DFT results

a study of an altermagnet's splitting in HSE06 (with r2SCAN+rVV10's k-mesh correction) run on Li2Mn4Se5 in I-4, No. 82 (remark: from a coarse k-mesh) finished: mean altermagnetic spin-splitting energy calculated with the HSE06 hybrid functional = 0.046 eV
vdW-DF2 run on CoPdNi(11-20) slab in P3m1, No. 156, 6.5 Å film finished: density of states N(E) averaged over approximately EF ± 0.2 eV = 1.118 states/eV per atom, electron spin polarization in an energy window around EF = -67.41 %, highest spin moment of any atom = 2.009 μ_B
r2SCAN run on Zn3Sb4O6F6 in I-43m, No. 217 finished: mean atomic volume = 14.3 A^3/atom [measured: volume = 14.14 Å³/atom (293 K, diffraction)]
r2SCAN run on Na2InNpO6 in P21/c, No. 14 finished: B0 = 96 GPa
PET-OMat-S (machine-learned potential) run on Pb2SSe in P3m1, No. 156 finished: minimum optical phonon frequency ω_min at the Γ point (imaginary modes negative) = 36.77 cm^-1
LDA run on CdPSe3 in R-3, No. 148, sheet, 1 layer finished: cleavage energy = 0.18 J/m^2
r2SCAN+rVV10 run on SrBiO2Br in Cmcm, No. 63 finished: K0 = 47 GPa, shear modulus = 25 GPa, Young's modulus E = 65 GPa
HSE06 with spin-orbit coupling run on inverse perovskite Ca3SnO finished: E_inv (HSE06, negative for inverted bands) = 0.23 eV, HSE06 band gap including spin–orbit coupling = 0.23 eV, HSE06 topological band gap = 0.00 eV
r2SCAN run on FeAs2 in Pnnm finished: average sound velocity vm = 4.46 km/s, maximum speed of sound in any direction = 7.05 km/s, min. single-crystal sound speed (all directions) = 3.37 km/s, Zac (polycrystalline) = 49.2 MRayl, Cahill minimum thermal conductivity κ_min at 300 K = 1.13 W/m·K
r2SCAN+U run on La2MgNiO6 in R-3, No. 148 finished: net spin moment = 0.00 μB/atom
r2SCAN run on V5IrSi2 in C2 finished: net spin moment = 0.00 μB/atom
HSE06 run on SbAsO4 in I41/amd, No. 141 finished: calculated minimum direct energy gap = 3.88 eV
r2SCAN+rVV10 run on Cs2Hg3Po4 in C222 finished: B0 = 19 GPa
r2SCAN run on HfSn2O4 in P21/c, No. 14 finished: E_form = -2.38 eV atom⁻¹
r2SCAN run on Zr2FeH5 in I4/m, No. 87 finished: net spin moment = 0.00 μB/atom
MS2 run on In4P3As in P-43m, No. 215 finished: calculated lowest direct band-gap energy E_dir = 0.728 eV
PBE run on ScS in P63/mmc, No. 194 finished: density = 3.58 g/cc, cohesive energy per atom = 5.50 eV atom⁻¹, density of states at the Fermi level = 0.40 per eV per atom [measured: ScS (Fm-3m): density = 3.66 g/cm³ (x-ray)]
r2SCAN run on BaTl4 in I4/mmm, No. 139 finished: ω_max(Γ) without LO-TO splitting = 107 cm^-1, lowest optical phonon frequency = -12 cm^-1
PET-OMAD-S (machine-learned potential) run on B2 YCu finished: polycrystalline longitudinal sound velocity = 4.312 km/s, transverse sound velocity vt of the polycrystalline aggregate = 2.311 km/s, θD^el = 282.7 K [measured: YCu (Pnma): Debye temperature = 260 K (calorimetric, calorimetry 2-80 K)]
PBE run on SnGe2 in P-6m2 finished: calculated HOMO-LUMO gap = 0.000 eV
a learned potential, on a structure that the potential relaxed and DFT didn't run on ScCuP2 in P21/m finished: volume of the MLFF-optimized structure without DFT optimization = 14.89 A^3/atom, energy of formation ΔEf from a machine-learned interatomic potential at the geometry optimized with that potential rather than DFT = -0.865 eV atom⁻¹, MLP-predicted formation energy with respect to competing phases for a structure relaxed by the MLP only, without DFT = 14 meV atom⁻¹
r2SCAN+rVV10 run on Cs2LiSbBr6 in Fm-3m, No. 225 finished: density = 4.38 g/cc, energy above the lowest-energy combination of other phases = 8 meV atom⁻¹, cohesive energy per atom = 2.98 eV atom⁻¹
r2SCAN run on RbLi4Br5 in I-4, No. 82 finished: calculated bandgap energy = 5.13 eV
PBE run on zinc-blende CdS, +4.5% biaxial strain in the (001) plane finished: mean atomic volume = 26.4 A^3/atom [measured: unstrained CdS (F-43m): volume = 24.81 Å³/atom (diffraction)]